- Sr3Si2P4 in C2/c: r2SCAN+rVV10 Si–P nearest-neighbor distance 2.23 Å, Sr–P nearest-neighbor distance 3.02 Å
- K2AgP in Cmcm: r2SCAN + spin-orbit coupling (remark: The undoped crystal's own electrons and holes change the coefficient by 10 μV/K or more up to 10¹⁸ per cm³ at 900 K, and the second set's often at heavier doping and lower temperature too. Those values hang on the gap, and on giving electrons and holes the same relaxation time. r2SCAN usually makes a gap too narrow. HSE06 gives these bands a gap of 1.83 eV) undoped Seebeck coefficient at 900 K in the density-of-states scattering model -811 μV/K
- Sc6As2TeSe3 in C2/m: r²SCAN imaginary part of the interband dielectric function at 0.5 eV 72, imaginary part of the interband dielectric function at 0.75 eV 25, imaginary part of the interband dielectric function at 1 eV 8.9, imaginary part of the interband dielectric function at 1.25 eV 6.4, imaginary part of the interband dielectric function at 1.5 eV 4.7, imaginary part of the interband dielectric function at 2 eV 3.6
- CaCu2Si in P63/mmc: r²SCAN mean atoms-in-molecules (AIM) charge on Ca 1.41 e, mean atoms-in-molecules (AIM) charge on Cu -0.49 e, mean atoms-in-molecules (AIM) charge on Si -0.42 e
- Rb2ScPuSe4 in P2/m: r2SCAN+rVV10 absolute local spin moment on Pu including SOC 4.61 μ_B, net spin magnetic moment including spin–orbit interaction 4.85 μB per formula unit
- Ni2NbAl in Fm-3m: OFR2 cell parameter a 5.933 Å [observed: a = 5.969 Å (experimental value quoted from Waki et al.)]
- Hf3ZrO8 in I-42m: r²SCAN per-axis rms displacement of Hf atoms from equilibrium at 298 K 0.067 Å, per-axis rms displacement of Zr atoms from equilibrium at 298 K 0.066 Å, per-axis rms displacement of O atoms from equilibrium at 298 K 0.084 Å
- Zr4Si5Se in Cmcm: r²SCAN rigidity modulus 88 GPa, Young's modulus 215 GPa
- ZrTaRu2 in P4/mmm: r²SCAN N_4d(E_F) of Zr in states/(eV·Zr atom) 0.39, N_5d(E_F) of Ta in states/(eV·Ta atom) 0.92, N_4d(E_F) of Ru in states/(eV·Ru atom) 0.74
- Ca2Ti2SnO8 (1 1 0) in C2/m, 10.5 Å film: r²SCAN calculated electronic band gap 3.48 eV
- NiTa2O6 in P321, at 300 K: r2SCAN+U grain-interior phonon thermal conductivity parallel to a at 100 nm grain size 3.4 W/m·K, lattice contribution to the thermal conductivity along b within one grain of size 100 nm 3.4 W/m·K, c-axis κ_ph within one 100 nm crystallite 5.7 W/m·K
- Ni2SiO5 in P-1: HSE calculated electronic band gap 2.29 eV